| formula | symmetry | system | method | remark | result | experiment |
|---|---|---|---|---|---|---|
| AlSc4N3 | #194 | - | DFT (r2SCAN) | - | density of states within about 0.4 eV of the Fermi energy 0.235 states/eV per atom | - |
| hexagonal MnFeP | P-62m | neutral P vacancy (next to 3 Fe and 6 Mn), 27-atom cell | DFT (r2SCAN) | - | density of states within about 0.4 eV of the Fermi energy 0.292 states/eV per atom; DOS spin polarization near EF -18.94 %; total spin magnetic moment of the cell 42.71 μB; max. atomic spin moment ms 3.324 μB | - |
| CrZnN2 | #186 | - | SOGGA | - | density of states within about 0.4 eV of the Fermi energy 0.106 states/eV per atom | - |
| Sc3CoIn3Ge2 | P31m | Pb substituting for Ge, 1 in 6 | hybrid DFT (HSE06) | - | density of states within about 0.4 eV of the Fermi energy 0.299 states/eV per atom | - |
| Cu3Pt2 | #123 | iron-for-copper substitution (FeCu) (site 2 of 4), 16.7% Fe-doped | hybrid DFT (HSE06) | - | density of states within about 0.4 eV of the Fermi energy 0.316 states/eV per atom; DOS spin polarization near EF -15.05 %; total spin magnetic moment of the cell 4.007 μB; max. atomic spin moment ms 3.563 μB | - |
| Ca2CuAuGa | Cm | - | DFT-LDA | - | density of states within about 0.4 eV of the Fermi energy 0.514 states/eV per atom | - |
| LaY2In9 | P4/mmm | - | HSE12 | - | density of states within about 0.4 eV of the Fermi energy 0.351 states/eV per atom | - |
| Sr2Pt3AuGa4 | C222 | Ge substituting for Ga (site 1 of 3), 1 in 12 | BEEF-vdW | - | density of states within about 0.4 eV of the Fermi energy 0.475 states/eV per atom | - |
| Pt2SrB | #153 | phosphorus-for-boron substitution (PB), 1 in every 9 substituted | r2SCAN+SOC | - | density of states within about 0.4 eV of the Fermi energy 0.325 states/eV per atom | - |
| NiAg | Pmma | no spin | hybrid DFT (HSE06) | - | density of states within about 0.4 eV of the Fermi energy 0.537 states/eV per atom | - |
| CoF2 | #205 | all spins aligned parallel | DFT-LDA | - | density of states within about 0.4 eV of the Fermi energy 1.153 states/eV per atom; DOS spin polarization near EF -99.75 %; max. atomic spin moment ms 2.553 μB | CoF2 (rutile, P42/mnm): ordered moment 2.57 μB (powder, for Co, neutron diffraction) |
| NbRhPtCu | I-4m2 | - | hybrid DFT (HSE06) | - | density of states within about 0.4 eV of the Fermi energy 0.330 states/eV per atom | - |
| Ni3Pt4Co3Fe6 | #65 | - | mBEEF | - | density of states within about 0.4 eV of the Fermi energy 0.611 states/eV per atom; DOS spin polarization near EF -59.75 %; max. atomic spin moment ms 3.169 μB | - |
| Mn3SiGe | #166 | - | DFT (PBEsol) | - | density of states within about 0.4 eV of the Fermi energy 0.958 states/eV per atom; DOS spin polarization near EF 39.25 %; max. atomic spin moment ms 0.994 μB; mixing energy relative to Mn3Ge2 and Mn3Si2 in the R-3m structure -9.050 meV atom⁻¹ | - |
| W2Si14GeC15 | Cm | - | SCAN+rVV10 | - | density of states within about 0.4 eV of the Fermi energy 0.153 states/eV per atom | - |
| Zr3S4Te2 | #156 | neutral vacant sulfur site (VS) (site 2 of 4), 36 atoms per supercell | TM | - | density of states within about 0.4 eV of the Fermi energy 0.351 states/eV per atom | - |
| Ti6CN | P-31c | neutral N-on-C antisite, 48-atom cell | hybrid DFT (HSE06) | doubtful: the average over energy may be far from the value at the Fermi level itself, and can even change the other way | density of states within about 0.4 eV of the Fermi energy 0.526 states/eV per atom | - |
| Rh3AuZn4 | Pmmm | Al substituting for Zn (next to 4 Au and 4 Rh), 1 in 16 | hybrid DFT (HSE06) | - | density of states within about 0.4 eV of the Fermi energy 0.216 states/eV per atom | - |
| SnIn2Cu4Au | #25 | - | r2SCAN+SOC | - | density of states within about 0.4 eV of the Fermi energy 0.355 states/eV per atom | - |
| TaZr3N2 | #63 | - | hybrid DFT (HSE06) | - | density of states within about 0.4 eV of the Fermi energy 0.340 states/eV per atom | - |
| ordered Ta0.75Nb0.25W | #47 | - | DFT (r2SCAN) | - | density of states within about 0.4 eV of the Fermi energy 0.736 states/eV per atom | - |
| GaPt2Mg | #123 | - | hybrid DFT (HSE06) | - | density of states within about 0.4 eV of the Fermi energy 0.190 states/eV per atom | - |
| W4Ta | #2 | - | LDA (VWN) | - | density of states within about 0.4 eV of the Fermi energy 0.409 states/eV per atom | - |
| AuPd3Lu | #1 | - | vdW-DF-cx | - | density of states within about 0.4 eV of the Fermi energy 0.515 states/eV per atom | - |
| InCu2AuS4 | #121 | - | r2SCAN+SOC | doubtful: the average over energy may be far from the value at the Fermi level itself, and can even change the other way | density of states within about 0.4 eV of the Fermi energy 0.571 states/eV per atom | - |
| Cu | Fm-3m | Ga substituting for Cu, 1 in 27 | WC | - | density of states within about 0.4 eV of the Fermi energy 0.271 states/eV per atom | - |
| AlPd12Sc3 | #123 | neutral interstitial boron atom (B_i), 32 atoms per supercell | DFT (r2SCAN) | - | density of states within about 0.4 eV of the Fermi energy 0.447 states/eV per atom | - |
| VMo3S4Se4 | #44 | tungsten-for-molybdenum substitution (W_Mo) (next to 4 S and 2 Se), 1 in every 6 substituted | DFT (PBEsol) | - | density of states within about 0.4 eV of the Fermi energy 0.303 states/eV per atom | - |
| Sn3HfS6Te2 | #156 | - | r2SCAN+D3(BJ) | - | density of states within about 0.4 eV of the Fermi energy 0.171 states/eV per atom | - |
| Al2Ta5TiC4 | #164 | silicon-for-carbon substitution (SiC) (next to 3 Ta and 3 Ti), 25% Si-doped | hybrid DFT (HSE06) | - | density of states within about 0.4 eV of the Fermi energy 0.267 states/eV per atom | - |
| SnZr4C2Se | #187 | neutral vacant zirconium site (VZr) (site 2 of 2), 32 atoms per supercell | BLYP | doubtful | density of states within about 0.4 eV of the Fermi energy 0.298 states/eV per atom | - |
| GaPtCo2Ge | #38 | at 6 GPa | DFT (r2SCAN) | - | density of states within about 0.4 eV of the Fermi energy 0.616 states/eV per atom; max. atomic spin moment ms 1.777 μB | - |